Simulation summary

r2SCAN predicts that YbCO₃ (space group Pmmn) has a n(Yb 5d) per atom summed over filled states of 0.7, a band center ε_5d − E_VBM of occupied Yb states of -7.90 eV, a n(Yb 4f) per atom summed over filled states of 13.9, a band center ε_4f − E_VBM of occupied Yb states of -0.16 eV, a n(C 2p) per atom summed over filled states of 1.4 and a band center ε_2p − E_VBM of occupied C states of -10.53 eV. HSE06 + spin-orbit coupling gives AgAuTe (space group C2/m) an intrinsic thermopower at 300 K with a scattering rate proportional to the density of states of -7 μV/K, an intrinsic thermopower at 600 K with a scattering rate proportional to the density of states of -18 μV/K and an intrinsic thermopower at 900 K with a scattering rate proportional to the density of states of -31 μV/K. r2SCAN+rVV10 gives Cs₂GeCl₄ (space group Pnma) a mean atomic volume of 34 A^3/atom. r2SCAN with independent particles and G0W0's gap gives B1 RbF (r2SCAN-optimized structure) an optical permittivity ε_opt of 1.93. Experimentally, RbF (Fm-3m) has an electronic permittivity of 1.9 (table mostly at 300 K). r2SCAN+rVV10 gives P42/nmc HfO2(100) on Fm-3m PbS(110) a work of interfacial separation of 0.851 J/m², a shortest interatomic distance across the interface of 2.30 angstrom and a dipole potential step across the interface of -0.208 eV. r2SCAN+rVV10 gives GaCl₂F (space group P1̄) an enthalpy of formation of -1.9 eV per atom. r2SCAN predicts that Ni₁₂AgSb₃ (space group P4/mmm) has a bulk resistivity times mean free path along the axis where the product is largest of 50.7 ×10⁻¹⁶ Ω m² and a degree of spin polarization of the current of 36 %. r2SCAN+rVV10 predicts that Cd₃Zn₃Te₅Se (space group Cm) has a lowest optical phonon frequency at Γ (imaginary shown as negative) of 36.05 cm⁻¹. r2SCAN gives Sc₅Zr (space group Cm) a main component V_zz of the EFG tensor at Zr of 4.44 ×10²¹ V/m², a Zr quadrupolar asymmetry parameter η_Q of 0.73, a magnitude of the Zr quadrupole coupling constant of 18.9 MHz and a highest Zr NQR frequency of 5.24 MHz. r2SCAN predicts that La₂CdO₂S₂ (space group P4₂/nmc) has a splitting of the top two valence bands of 0.00 eV. r2SCAN gives Ni₇Pt₂₄Bi (space group Pm3̄m) a mean atomic volume of 15 A^3/atom. r2SCAN gives Hf₅Ru₆Zn (space group Immm) a volume-normalised absorption cross-section of a small spherical particle in water over 400–700 nm of 9.6 μm²/μm³ and a volume-normalised absorption cross-section of a small spherical particle in water over 700–1350 nm of 5.8 μm²/μm³. a hybrid's calculation of manganese's light (HSE06 ΔSCF on r2SCAN+U's structure, scaled to measurement) predicts that SrLaMgTaO₆ (space group P2₁) has an E_em(Mn²⁺) of 1.52 eV. r2SCAN gives LaY₂Co₂ (space group C2/c) a fractional change in magnetic moment per fractional change in volume of 2.74 and a hydrostatic bulk modulus of 37.8 GPa. r2SCAN gives Sr₈MgAu₂ (space group C2/m) a density of states at the Fermi level of 0.86 per eV per atom. r2SCAN gives Gd2W2O9 (space group Cmcm) a mean Bader charge on gadolinium atoms of 2.22 e, a mean Bader charge on tungsten atoms of 3.16 e and a mean Bader charge on oxygen atoms of -1.20 e. r2SCAN gives Sr₂GeO₄ (space group Fddd) a stiffness coefficient c11 of 152 GPa, a stiffness coefficient c12 of 49.2 GPa, a stiffness coefficient c13 of 62.8 GPa, a stiffness coefficient c22 of 134 GPa, a stiffness coefficient c23 of 41.8 GPa and a stiffness coefficient c33 of 198 GPa. r2SCAN predicts that CaZnSi₃O₈ (space group P1̄) has a ratio of bulk modulus to shear modulus of 2.00, a longitudinal sound velocity of 6.69 km s⁻¹, a transverse wave speed c_T of 3.67 km s⁻¹, a Debye sound velocity v_D of 4.09 km s⁻¹, a T_Debye of 518 K and a theoretical minimum κ_L of 1.4 W m-1 K-1. r2SCAN gives substitutional In at the Ag(111)/Si(111) interface, on the Si site (1.95×10¹⁴ atoms/cm²) (remark: another sort of site lies lower; a lone dopant may differ; an idealized interface; this method failed its lab check) an interfacial segregation energy (Si bulk reference) of -0.61 eV and a Schottky barrier height change for electrons relative to the clean interface of -0.05 eV. PBEsol gives LiYPdPb (space group F-43m) a lowest optical phonon frequency at Γ (imaginary shown as negative) of 116.5 cm⁻¹ and a signed birefringence (n_ε − n_ω) of 0.000. r2SCAN predicts that the sillenite-type Bi₁₂GeO₂₀ (100) surface (terminated by a half layer of O, with 2 O beneath, from the bulk band edges) has a valence band maximum below the vacuum level of 5.0 eV. r2SCAN+U predicts that cordylite (NaBaCe₂(CO₃)₄F) has a magnetic moment per atom of 0.1 μB per atom. r2SCAN + spin-orbit coupling predicts that Co₃Ir (space group P6₃/mmc) has a magnetic anisotropy constant K of 4.55 MJ/m³, a magnetocrystalline anisotropy energy of 0.45 meV per magnetic atom, a magnetocrystalline anisotropy field μ₀H_A of 7.1 T, a magnetic hardness parameter κ of 1.48, a BH_max limit of 521 kJ/m³ and a spin-only saturation magnetization μ₀M_s of 1.62 T. r2SCAN + spin-orbit coupling gives SrCaTi2N4 (space group P4mm) a r2SCAN gap with SOC of 1.15 eV.